We ran r2SCAN meta-GGA on La2Rh4CuSb3 (space group P-4m2) and found that its unscreened Drude plasma frequency ħω_p is 2.93 eV, its lowest of the three principal unscreened plasma energies is 2.04 eV, its lowest plasmon energy ħω_pl is 13.75 eV, its αs (opaque sample) is 48 %, its daylight transmission at 10 nm thickness is 29 % and its width of the hyperbolic frequency range is 0.00 eV.
When CrPdPt2 (space group P4/mmm) is calculated with GGA-PBEsol, the current-weighted MFP at 300 K is 4.6 nm and the current spin polarisation magnitude abs(P) is 0.0 %.
We ran HSE06 hybrid DFT on In3SbS2 (space group Pmn21) and found that its calculated band gap including spin-orbit coupling is 0.00 eV.
We ran HSE06 hybrid DFT on RbLaZnSe3 (space group Cmcm) and found that its calculated energy gap is 3.00 eV.
When half-Heusler TiPdGe is calculated with DFT-LDA, the K0 is 162 GPa.
We ran r2SCAN+rVV10 on K8Hg2In5VTe16 (space group Cmm2) and found that its shear modulus G is 12 GPa and its Young modulus is 30 GPa.
When Pt7InSi2 (space group I4/mmm) is calculated with r2SCAN meta-GGA, the shear modulus G is 69.4 GPa, the Young modulus is 189 GPa, the Poisson's coefficient ν is 0.36, the ρ is 16.2 g/cm^3, the incompressibility K is 223 GPa and the Ranganathan–Ostoja-Starzewski anisotropy index is 0.66.
When cubic CdS (space group F-43m) (applied [110]–[001] shear of +1.5%) is calculated with r2SCAN meta-GGA, the calculated energy gap is 1.51 eV. Experiment gives unstrained CdS (sphalerite, F-43m) a band gap of 2.42 eV (298 K).
When NaV5Se8 (space group Cm) is calculated with r2SCAN meta-GGA, the electron effective mass m* is 2.70 m₀.
When La2IrSn4 (space group Amm2) is calculated with r2SCAN meta-GGA, the optical dielectric constant (real part, 633 nm) is 4.2 and the imaginary part of the dielectric constant at a wavelength of 633 nm is 18.
We ran r2SCAN meta-GGA on YSc(BO3)2 (space group C2) and found that its ρ is 3.79 g/cm^3, its decomposition energy ΔEd (compound minus competing phases) is 100 meV/atom and its atomization energy per atom is 6.98 eV/atom.
When tetragonal TlSe (space group I4/mcm) is calculated with r2SCAN+rVV10, the density-of-states mass of conduction electrons is 0.58 m₀, the Nc at 300 K is 1.1e+19 cm⁻³, the energy difference between the first and second conduction bands is 1.36 eV, the hole effective mass mh* is 0.44 m₀, the hole density-of-states effective mass is 0.48 m₀ and the 300 K effective density of valence-band states NV is 8.4e+18 cm⁻³. In the lab, it shows a hole mass of 0.6 m_e (conductivity and Hall effect).
When LaCd(110) (Pm-3m) on Ca3GeO(121) (Imma) is calculated with r2SCAN+rVV10 with HSE06 band edges (remark: this method failed a lab check: a barrier's change between two metals on one substrate), the electron barrier height is 0.56 eV and the hole barrier height is 0.05 eV.
When the (103) surface of LaScSb (space group I4/mmm) (ending in Sc over Sb and, on the other side, ending in Sb over La) is calculated with r2SCAN+rVV10, the mean surface energy γ is 1.19 J m⁻² and the azimuthally averaged mean surface stress (tensile > 0) is 1.0 N/m.
When MgSiS3 (space group P21/m) (calculated at 600 K) is calculated with r2SCAN+rVV10, the ω at 50% κph accumulation is 64 1/cm and the ω at 90% κph accumulation is 252 1/cm.
We ran r2SCAN meta-GGA on Sr2AuNpS5 (space group Cmc21) and found that its Au 5d electron count per atom (filled states) is 9.4, its gold 5d band centre (filled states only, Fermi level at zero) is -3.96 eV, its Np 6d electron count per atom (filled states) is 2.3, its Np 5f electron count per atom (filled states) is 3.9, its neptunium 5f band centre (filled states only, Fermi level at zero) is -0.91 eV and its S 3p electron count per atom (filled states) is 4.8.
When Na2SeS (space group P-6m2) is calculated with r2SCAN shifted to the HSE06 gap, the calculated E_onset − Eg is 0.02 eV, the E_onset (direct absorption, α = 10/μm) is 3.20 eV, the α_direct at λ = 589 nm is 2.9 per μm and the photovoltaic efficiency limit of a 0.5 μm film from direct optical transitions is 25.8 %.
We ran r2SCAN meta-GGA on BaGaIrO6 (space group P312) and found that its shear modulus G is 30.6 GPa, its Young modulus is 81.9 GPa, its Poisson's coefficient ν is 0.34, its ρ is 6.17 g/cm^3, its incompressibility K is 77.3 GPa and its Ranganathan–Ostoja-Starzewski anisotropy index is 2.3.
When the sulfur vacancy (V(S)) in La3MgAlS7 (space group P63) (6c position, (x, y, z) = (0.1, 0.58, 0.27)) is calculated with DD-RSH-CAM, the transition level (0/2+) above Ev is 2.50 eV, the transition level (0/2+) below Ec is 1.25 eV, the acceptor level (-/0) above Ev is 3.59 eV and the acceptor level (-/0) below Ec is 0.16 eV.
We ran r2SCAN meta-GGA on K2Sc2P2O (space group I4/mmm) and found that its modulus of the scandium nuclear quadrupole coupling e²Qq/h is 15.5 MHz, its highest Sc NQR frequency is 3.09 MHz, its electric field gradient Vzz at P is -0.45 ×10²¹ V/m², its P-site field-gradient asymmetry parameter is 0.00, its electric field gradient Vzz at O is -1.51 ×10²¹ V/m² and its O-site field-gradient asymmetry parameter is 0.00.
When Li3TeSe3Cl (space group R3m) is calculated with r2SCAN+rVV10, the mean Bader atomic volume of lithium is 3.8 Å³, the mean Bader atomic volume of tellurium is 32.5 Å³, the mean Bader atomic volume of selenium is 41.1 Å³ and the mean Bader atomic volume of chlorine is 35.0 Å³.
When Nb4W3Al (space group Pmmm) is calculated with r2SCAN meta-GGA, the ρ is 11.71 g/cm^3, the average nearest-neighbor distance is 2.774 Å, the unit-cell parameter a is 3.277 Å, the b-axis length is 4.508 Å, the unit-cell edge length c is 9.122 Å and the mean distance between the Nb site and its first-shell neighbors is 2.952 Å.
When Cl on S's site in HfS2 (space group R-3m) (site 6c at 0 0 0.21, in the growth that favours it most) is calculated with r2SCAN+rVV10 with HSE06 band edges, the defect formation energy at the valence band maximum (q = +1) is -1.40 eV and the defect formation energy at the valence band maximum (q = 0) is 0.40 eV.
When VTi2SiC4 (space group P3m1) (constrained to the WTi2SiC4 lattice) is calculated with GGA-PBEsol (remark: without LO-TO splitting), the maximum zone-center phonon frequency (no LO-TO splitting) is 732 1/cm.